Simulation summary

rhombohedral BaCuRh₂ (R-3m, no. 166)
functional: r2SCAN
450 nm reflectance: 57 %
550 nm reflectance: 57 %
633 nm reflectance: 51 %
650 nm reflectance: 51 %

hexagonal BaBiPt (P-6m2, no. 187)
functional: r2SCAN+rVV10
ωp: 3.97 eV
rms band velocity at the Fermi level: 5.37 ×10⁵ m/s
ρ0 × λ: 18.5 ×10⁻¹⁶ Ω m²
smallest principal plasma frequency: 2.33 eV
largest principal value of ωp: 4.58 eV
resistivity–mean free path product along the best axis: 15.2 ×10⁻¹⁶ Ω m²

hexagonal Mn₃N (P6₃22, no. 182)
functional: PBEsol+DMFT at 600 K with a fixed double counting
spectral weight on magnetic ions normalised to the total at the poorer edge of the DMFT energy gap, assigned 0 if there is no gap or a broad band sets it: 0.00 %
average long-lived magnetic moment of the Mn atoms from DMFT: 3.24 μB

LaV₀.₂₅Pd₀.₇₅O₃ (P2₁/c, no. 14), configurationally random alloy
functional: r2SCAN+U
remark: The cell didn't keep the structure that is given, since it was strained by 6%, so its values are those of a distorted form
cell volume per atom: 13.4 A^3/atom

cubic FeGePtRh (F-43m, no. 216)
functional: SevenNet-0 (machine-learned potential)
cell volume per atom: 14.6 A^3/atom

rhombohedral MgPdSrZn (R3m, no. 160)
functional: r2SCAN
bare Drude plasma energy: 5.37 eV
lowest principal unscreened plasma frequency: 3.66 eV
lowest plasmon excitation energy: 7.34 eV
LSPR quality factor −ε′/ε″ (λ = 633 nm): 1.7
solar absorptance αs (opaque): 29 %
daylight transmittance of a 10 nm film: 55 %

trigonal Pb₃Se₅TeZn₃ (P3m1, no. 156)
functional: B3PW91
cell volume per atom: 31.5 A^3/atom

monoclinic InO₁₂P₂STa (Cc, no. 9), Ti on the Ta site
functional: HSE06
remark: further charges may be stable
E(0/-1) - E_VBM: 0.87 eV
E_CBM - E(0/-1): 4.17 eV
E(-1/-2) - E_VBM: 4.35 eV
E_CBM - E(-1/-2): 0.70 eV

Zr2TiGa2 (P4/mbm)
functional: r2SCAN
largest magnetic moment from the spin density integrated over an atomic sphere: 1.27 μB
ΔE (lowest non-altermagnetic order minus lowest altermagnetic order): -90 meV per magnetic atom

orthorhombic B₂FeMn₂ (Cmmm, no. 65), double counting: fixed, bands: r2scan, kelvin: 600
functional: r2SCAN+DMFT at 600 K with a fixed double counting
spectral weight on magnetic ions normalised to the total at the poorer edge of the DMFT energy gap, assigned 0 if there is no gap or a broad band sets it: 0.00 %

Na3TeF (Pm-3m), +3.6% uniaxial strain along [111]
functional: r2SCAN
lowest optical-branch frequency at the BZ center (negative for an imaginary mode): 93.96 1/cm
average high-frequency dielectric constant: 3.700
zero-frequency electronic refractive index (directional average): 1.923
birefringence Δn (ne − no): 0.027

CdHg4SeTe4 (R3m)
functional: HSE06
formation energy from the elements: -0.35 eV per atom

tetragonal F₈KRe (P4/nmm, no. 129)
functional: r2SCAN
average partial charge on potassium by Bader partitioning: 0.94 e
average partial charge on rhenium by Bader partitioning: 3.54 e
average partial charge on fluorine by Bader partitioning: -0.56 e

Ca2HfS4 (Cmmm)
functional: r2SCAN
elastic constant C11: 75.2 GPa
elastic constant C12: 24.6 GPa
elastic constant C13: 30.2 GPa
elastic constant C22: 99.7 GPa
elastic constant C23: 19.9 GPa
elastic constant C33: 121 GPa

Ca3V2O8 (R-3m), holes
functional: HSE06+SOC
Seebeck coefficient α for a doping density of 1e+18/cm³ at 300 K: 646 uV/K
Seebeck coefficient α for a doping density of 1e+19/cm³ at 300 K: 448 uV/K
Seebeck coefficient α for a doping density of 1e+20/cm³ at 300 K: 254 uV/K
Seebeck coefficient α for a doping density of 1e+21/cm³ at 300 K: 106 uV/K

rhombohedral C₅N₄ (R3c, no. 161)
functional: diffusion Monte Carlo on cohesion (with LDA's fixed nodes, against r2SCAN+rVV10)
ΔE_coh (DMC − DFT): -0.01 eV per atom

monoclinic CSY₄ (P2/m, no. 10)
functional: r2SCAN
cell volume per atom: 24.8 A^3/atom

cubic PRuV (F-43m, no. 216)
functional: r2SCAN
directional harmonic mean hole mass ⟨1/mh*⟩⁻¹: 0.710 m0

cubic Br₆Rb₂U (Fm-3m, no. 225)
functional: PET-OMat-S (machine-learned potential)
cell volume per atom: 39.5 A^3/atom

orthorhombic O₃W (Pbcm, no. 57)
functional: r2SCAN
average partial charge on tungsten by Bader partitioning: 3.19 e
average partial charge on oxygen by Bader partitioning: -1.06 e

orthorhombic SbSnTi (Fddd, no. 70)
functional: PBEsol
cell volume per atom: 21.1 A^3/atom
measured: volume 21.56 Å³/atom (diffraction)

La3RuIn (P63/mmc)
functional: r2SCAN
shear modulus G: 25.7 GPa
elastic modulus (E): 64.2 GPa
Poisson ratio (ν): 0.25
density: 6.98 g cm⁻³
K: 42.6 GPa
universal anisotropy index A^U: 0.06

orthorhombic C₄H₅N₃O₅ (Cmc2₁, no. 36)
functional: r2SCAN+rVV10
conduction-band density-of-states effective mass: 4.7 m0
CB effective density of states at 300 K: 2.6e+20 per cm³
energy separation to the next conduction band: 0.48 eV
hole effective mass mh*: 4.0 m0
hole DOS mass mdh: 7.8 m0
effective density of states in the valence band at 300 K: 5.4e+20 per cm³

monoclinic HfO₂ (P2₁/c, no. 14), Mg on the Hf site complexed with Si on the Hf site
functional: HSE06
remark: the host may rearrange around Mg_Hf–Si_Hf(+1); a lower state of Mg_Hf–Si_Hf(+1) may be missing
complex binding energy for Mg_Hf× + Si_Hf• ⇌ (Mg_Hf-Si_Hf)• (positive if bound): 1.24 eV

rhombohedral GaLi₄ (R-3m, no. 166)
functional: r2SCAN
density of states at the Fermi energy: 0.31 per eV per atom

triclinic AgBrCl₃Ga (P1, no. 1)
functional: PBEsol
effective mass of electrons: 0.46 m0

orthorhombic GaGeTe₃Tl (Cmcm, no. 63)
functional: r2SCAN+rVV10
calculated energy band gap: 0.00 eV

orthorhombic Al₂Ca₂Cu (Immm, no. 71)
functional: r2SCAN
formation energy from the elements: -0.25 eV per atom

orthorhombic Ir₂RhZr₃ (Immm, no. 71)
functional: r2SCAN
absorption cross section per particle volume (C_abs/V) for a small sphere immersed in water, 400 to 700 nm: 12 μm²/μm³
absorption cross section per particle volume (C_abs/V) for a small sphere immersed in water, 700 to 1350 nm: 4.3 μm²/μm³

tetragonal Cr₂Mo₃V₇ (I4/mmm, no. 139)
functional: r2SCAN
CIE L*: 81
CIE 1976 a* coordinate: -1
b* coordinate in CIELAB colour space: 2
colour coordinate C* (CIELAB): 2

rhombohedral AlAsGaP (R3m, no. 160)
functional: r2SCAN shifted to the HSE06 gap
calculated blueshift of the absorption onset from the bandgap: 0.17 eV
absorption threshold for vertical transitions at α = 10 μm⁻¹: 3.22 eV
direct contribution to the absorption coefficient at 589 nm: 0.14 per μm
η_max of an ideal 0.5 μm thick solar cell (direct transitions only): 15.1 %

CeZnF6 (R-3)
functional: r2SCAN
cell volume per atom: 15.6 A^3/atom